DFT results

Calculations on La2Ra2O5 in Cmce with HSE06 yield a magnetic moment of 0.00 μ_B/atom.
Calculations on Zr2NiS4 in Cm (at 300 kelvin) with r2SCAN yield a Λ_median of heat-carrying phonons of 100 nm, a v_median of heat-carrying phonons of 3.0 km s⁻¹ and a median heat-carrier lifetime of 31 ps.
With r2SCAN+U+rVV10, we obtain for Cs2MnBr5 in P4/mmm an in-plane (ab) electron effective mass of 5.1 mₑ.
In experiments on RhY (Pm-3m), the volume is 19.77 Å³/atom (diffraction). With SCAN, we obtain for B2 RhY in Pm-3m a V/N of 19.7 Å³/atom.